DFT results

manganese(II) telluride (MnTe) (Cmcm); PBEsol; largest atomic spin magnetic moment 3.795 μB [measured: MnTe (NiAs type, P63/mmc): ordered moment = 5 μB (for Mn)]
bismuth fluoride (BiF₃) (R3̄); r²SCAN+rVV10 (remark: without LO-TO splitting); maximum zone-center phonon frequency (no LO-TO splitting) 434 cm-1
antimony pentachloride (SbCl₅) (C2/m); r²SCAN+D4; cell volume per atom 28.0 Å³ per atom [measured: SbCl5 (P63/mmc): volume = 31.50 Å³/atom (diffraction)]
AgAl₃ (Pm3̄m); PBEsol; a 4.034 Å; mass per unit volume 4.776 g/cc; average nearest-neighbor distance 2.852 Å
NaCa4(BO3)3 (Ama2); r²SCAN; cell volume per atom 11.4 Å³ per atom [measured: volume = 11.50 Å³/atom (295 K, diffraction)]
ScPt2 (I4/mmm); r²SCAN; mass per unit volume 14.22 g/cc; cohesive energy per atom 6.09 eV atom⁻¹; DOS at E_F 0.61 per eV per atom
ordered Na₀.₂₅Li₀.₇₅F (Pm3̄m); PBEsol; isotropic shear modulus μ (Hill approximation) 44.86 GPa; VRH-averaged elastic modulus E 109.6 GPa; maximum zone-centre phonon frequency ω_max of the modelled cell 478.5 cm-1; formation energy referenced to the Fm3̄m phases of LiF and NaF 72.72 meV per atom; ν_VRH 0.221; longitudinal sound velocity v_l (polycrystalline) 6.884 km/s
K₃Sn₅Cl₃F₁₀ (Cmcm); r²SCAN+rVV10; E_exfol 17.1 meV/Å^2; single-layer E_vac − E_VBM (E_vac − E_F for a metal) 5.67 eV; 2D magnetization M_2D of a freestanding layer 0 μB per nm²; computed difference between the minimum direct gap and the fundamental band gap of the freestanding monolayer 0.29 eV; computed band gap increase from bulk to freestanding monolayer 0.26 eV
Au₂Be₃ (I4/mmm); r²SCAN; cell volume per atom 12.4 Å³ per atom
V2C (P-3m1); PBE; softest optical mode frequency at q = 0 (negative if unstable) 213.5 cm-1
La₂Th₃Sn₃C (P6₃/mcm); r²SCAN+rVV10; mass per unit volume 8.80 g/cc; formation energy ΔE_cp relative to the most competing phases -5 meV per atom; cohesive energy per atom 5.83 eV atom⁻¹; DOS at E_F 0.65 per eV per atom
RaSn₂P₂ (P4₂mc), element: Ra; PBEsol, harmonic; 1D u_rms (Ra, 298 K, PBEsol) 0.151 Å
GeSi₂N₄ (Pm), C_N defect (site 4 of 8), 1 in 16; PBE; computed maximum bandgap in the neighbourhood of the Fermi energy 2.313 eV; computed E_gap (HOMO-LUMO) 0.549 eV
Li2CoAlO4 (C2/m); r²SCAN+U, harmonic; mean phonon wavenumber at the r²SCAN+U level 447 cm-1; phonon ω_max (r2SCAN+U) 780 cm-1; phonon zero-point energy E_ZP from r2SCAN with a Hubbard U correction 83.1 meV per atom; average vibrational frequency of Li atoms (r2SCAN+U) 369 cm-1; one-dimensional root-mean-square displacement of lithium at 298 K from r2SCAN+U 0.106 Å; one-dimensional root-mean-square displacement of lithium at 0 K from r2SCAN+U 0.0838 Å
CsCl-type ruthenium aluminide, +0.8% biaxial strain in the (001) plane; SevenNet-0 (machine-learned potential); softest optical mode frequency at q = 0 (negative if unstable) 178.9 cm-1
ordered Rb₀.₂₅Li₀.₇₅Br (Pmn2₁); PBE; computed smallest direct band-gap energy E_g,dir 4.41 eV